Computed values

formula	symmetry	system	functional	remark	result	experiment
intermetallic La3CoAg	Pnma	-	r²SCAN	-	plasma energy ħω_p 2.04 eV; √⟨v_F²⟩ 2.34 ×10⁵ m/s; ρλ 30.3 ×10⁻¹⁶ Ω m²; minimum plasma frequency 1.65 eV; ħω_p (max) 2.58 eV; ρλ product along the best axis 19.9 ×10⁻¹⁶ Ω m²	-
AlSb3Nb4O16	P1	-	r²SCAN	doubtful	mh* (harmonic average over directions) 3.398 m_e	-
rubidium iron sulfide (Rb3Fe2S4)	Pnma	-	r²SCAN+rVV10	-	single-axis rms displacement u_rms (Rb, 0 K) 0.054 angstrom; single-axis rms displacement u_rms (Fe, 0 K) 0.048 angstrom; single-axis rms displacement u_rms (S, 0 K) 0.058 angstrom	-
double perovskite RhZnLa2O6	-	-	HSE06	-	electron effective mass m* 2.60 m_e	-
YSc4S4	C2/m	-	r²SCAN	-	σ_abs/V for a small spherical nanoparticle in water at λ = 400–700 nm 42 μm²/μm³; σ_abs/V for a small spherical nanoparticle in water at λ = 700–1350 nm 5.0 μm²/μm³	-
Fe2SbBr8	C2/m	-	r²SCAN+U+rVV10 shifted to the HSE06 gap	-	theoretical absorption onset energy minus bandgap 0.11 eV; E_onset (direct absorption, α = 10/μm) 0.63 eV; direct contribution to the absorption coefficient at 589 nm 0.90 per μm; ideal PCE at 0.5 μm absorber thickness (direct transitions only) 10.8 %	-
TlPdF6	P-1	-	r²SCAN+rVV10	-	compression modulus 43 GPa	-
CsGeI3	R3m	-	r²SCAN+rVV10	-	electron effective mass m* 0.25 m_e	-
SrCaCu2As2	P-3m1	(0001) surface, ending in half a plane of Sr over CuAs	r²SCAN	The ionisation energy lies outside the usual range, so it may be wrong	surface energy per unit area 1.09 J/m²	-
strontium palladium boride (Sr3Pd7B2)	R-3m	-	r²SCAN	-	elastic constant C11 176 GPa; elastic constant C12 76.5 GPa; elastic constant C13 53.7 GPa; elastic constant C33 173 GPa; elastic constant C44 30.4 GPa; elastic constant C14 5.6 GPa	-
intermetallic Ca3Ni2	Cmmm	-	r²SCAN	-	mean Bader charge on calcium atoms 1.12 e; mean Bader charge on nickel atoms -1.37 e	-
intermetallic CoPt6Fe5	Cmmm	-	PBEsol	-	density 15.64 g/cm³; mean nearest-neighbour (NN) spacing 2.637 angstrom; a-axis length 3.794 angstrom; b lattice parameter 11.38 angstrom; lattice parameter c 7.421 angstrom; average Fe-site bond length (12 nearest neighbors) 2.666 angstrom	-
intermetallic Zn6GaAl12	R-3	-	r²SCAN	metallic, and in good metals electrons carry most of the heat	B/G 2.73; longitudinal sound velocity vL 5.48 km/s; shear sound velocity 2.72 km/s; mean sound speed 3.05 km/s; Debye temperature θD 363 K; κ_min 0.97 W/m-K	-
CaNa4P6O18	C2/c	-	r²SCAN	-	calcium electric field gradient (Vzz) -1.14 ×10²¹ V/m²; electric field gradient asymmetry η at the calcium nucleus 0.97; Ca NQCC (absolute value) 1.13 MHz; Ca NQR frequency ν_NQR (highest line) 0.217 MHz	-
lanthanum tantalum oxide (LaTa3O9)	C2/m	Mg(La) defect, defect formation energy minimized over growth conditions	r²SCAN with HSE06 band edges	further charges may be stable	formation energy at the VBM for charge state +1 2.23 eV; formation energy at the VBM for charge state -1 3.76 eV	-
calcium scandium platinum silicide (Ca2ScPt7Si3)	I-4m2	-	r²SCAN	-	electronic density of states at the Fermi level N(EF) 0.24 per eV per atom	-
Ba2BiTaO6	C2/m	-	GLLB-SC	-	theoretical lowest direct band-gap energy E_dir 4.360 eV	Ba2BiTaO6 (R-3): band gap = 3.2 eV (film, 40 nm, optical absorption)
ZnGeAs2	R3m	-	r²SCAN	-	σ_abs/V for a small spherical nanoparticle in water at λ = 400–700 nm 6.3 μm²/μm³; σ_abs/V for a small spherical nanoparticle in water at λ = 700–1350 nm 4.8 μm²/μm³	-
tetragonal ZnSnAs2(110) grown on tetragonal InGaP2(100) [zincblende (110)]	-	-	r²SCAN+rVV10	not checked against measurements	hole barrier from ZnSnAs2 into InGaP2 0.42 eV; electron barrier from InGaP2 into ZnSnAs2 -0.68 eV	-
Sr3Al2Ge4	C2/m	-	r²SCAN	-	Sr 4d partial density of states at the Fermi level per eV per Sr atom 0.022; Al 3p partial density of states at the Fermi level per eV per Al atom 0.004; Ge 4s partial density of states at the Fermi level per eV per Ge atom 0.001; Ge 4p partial density of states at the Fermi level per eV per Ge atom 0.017	-
LiPuO2(AsO4)	P-1	-	r²SCAN	-	As NQCC (absolute value) 7.54 MHz; As NQR frequency ν_NQR (highest line) 4.09 MHz	-
MgNa2Br2Cl2	I4/mmm	-	LDA	-	electron effective mass m* 0.33 m_e	-
GdYO2Se	P3m1	-	r²SCAN shifted to the HSE06 gap	-	E_onset (direct absorption, α = 1/μm) 3.98 eV; theoretical absorption onset energy minus bandgap 0.78 eV; E_onset (direct absorption, α = 10/μm) 4.59 eV; direct contribution to the absorption coefficient at 589 nm 0.00 per μm; ideal PCE at 0.5 μm absorber thickness (direct transitions only) 0.3 %	-
C4H6N2O4	P-1	-	r²SCAN+rVV10	-	elastic constant C44 9.2 GPa; elastic constant C55 17.8 GPa; elastic constant C66 12.5 GPa; elastic constant C14 -1.6 GPa; elastic constant C15 -18.4 GPa; elastic constant C16 2.9 GPa	-
Sr2LaRh4Sb3	P-4m2	-	r²SCAN	-	plasma energy ħω_p 2.57 eV; √⟨v_F²⟩ 3.66 ×10⁵ m/s; ρλ 29.0 ×10⁻¹⁶ Ω m²; minimum plasma frequency 1.79 eV; ħω_p (max) 2.88 eV; ρλ product along the best axis 23.3 ×10⁻¹⁶ Ω m²	-
manganese cobalt germanide (MnCo4Ge6)	I-42m	(101)-oriented surface, terminated by half a layer of Ge, with Ge and Co beneath	r²SCAN	-	workfunction 4.62 eV	-
intermetallic YNi2Ga	P63/mmc	Va(Ni)^{0} defect, 32-atom simulation cell	HSE06	-	electronic DOS in a window of about ±0.4 eV centered on the Fermi energy 0.448 states/eV per atom	-
niobium cobalt boride (NbCo2B2)	P21/m	-	r²SCAN	-	plasma energy ħω_p 3.07 eV; √⟨v_F²⟩ 2.85 ×10⁵ m/s; ρλ 16.3 ×10⁻¹⁶ Ω m²; minimum plasma frequency 2.60 eV; ħω_p (max) 3.56 eV; ρλ product along the best axis 14.3 ×10⁻¹⁶ Ω m²	-
Fd-3m Si(111) on P63/m Si3N4(0001)	-	-	r²SCAN+rVV10	-	ideal work of separation 2.95 J/m²; minimum distance across the interface d_min 1.84 angstrom	-
manganese vanadium germanide (Mn2VGe)	Fm-3m	-	r²SCAN+DMFT at 600 K with a fixed double counting	-	magnetic-ion contribution to the states at the poorer edge of the DMFT gap (0 if there is no gap or a wide band sets it) 0.00 %	-
MgAl2GeO6	R3	-	r²SCAN	-	electron effective mass m* 0.42 m_e	-
strontium beryllium nitride (SrBe2N2)	I4/mcm	-	r²SCAN	-	theoretical VBM–CBM gap 2.34 eV	-